First-principles data

According to phonons at Γ and the response to a field (r2SCAN), orthorhombic RbGe$_3$As$_3$ [Pnma] (temperature: 300, bands: hse06, carriers: holes, doping: 19) has a static dielectric constant used in AMSET of 10.6 and an effective polar optical phonon energy of 12 meV. At the HSE level, the (10$\bar{1}$0) facet of hexagonal Ni$_6$Zn$_2$Ge [P$\bar{6}$2m] (5.9 Å film) (remark: doubtful: it includes the strain energy of another functional's geometry) shows a specific surface energy of 1.8 J/m². According to r²SCAN, the (001) facet of orthorhombic LaNb$_3$O$_9$ [Pnma] has a specific surface energy of 0.9 J/m². According to r²SCAN, tetragonal tungsten silicide has a Fermi-level density of states g(E$_F$) in the presence of SOC of 0.06 per eV per atom and a SOC-corrected cohesive energy of 5.92 eV/atom. According to r²SCAN, rhombohedral BaIrCuGa [R3m] has an energy width ΔE of the hyperbolic window of 0.00 eV and a ⟨ε$_2$^inter⟩ (800–2500 nm) of 25. According to HSE, orthorhombic Ti$_3$W$_2$O$_{12}$ [Pbcn] has a theoretical E$_g$ of 3.7 eV. At the r2SCAN+rVV10 level, a film of RbDyS$_2$(11$\bar{2}$0) on SrTiO$_3$(100) shows a work of separation W$_{sep}$ of 0.976 J/m², a shortest distance across the interface of 2.25 Å and an interface dipole of -0.361 eV. According to r²SCAN, monoclinic Fe$_3$Cu$_5$ [P2$_1$/m] has a ρ$_{calc}$ of 8.69 g/cm^3, a decomposition energy ΔE$_d$ (compound minus competing phases) of 23 meV/atom, an E$_{coh}$ of 4.16 eV/atom and a DOS at E$_F$ of 0.48 per eV per atom. At the r2SCAN+U level, the (010) surface of Ca2Ti5O9 [Pmm2] shows an adsorption energy for CO bound to a cationic metal or metalloid centre of -0.47 eV. At the r2SCAN+rVV10 level, wurtzite BeO [P63mc] shows a V/N of 7 Å³ per atom. In experiments on BeO (P63mc), the volume is 6.90 Å³/atom (diffraction). According to r²SCAN, orthorhombic HfCoRhPt [Pmmm] has a nearest-neighbour Co–Rh distance of 2.74 Å and a nearest-neighbour Hf–Pt distance of 2.74 Å. At the r²SCAN level, ilmenite cadmium metastannate (+1.5% uniaxial strain along [11-20]) shows an average transverse strain of -0.532 %.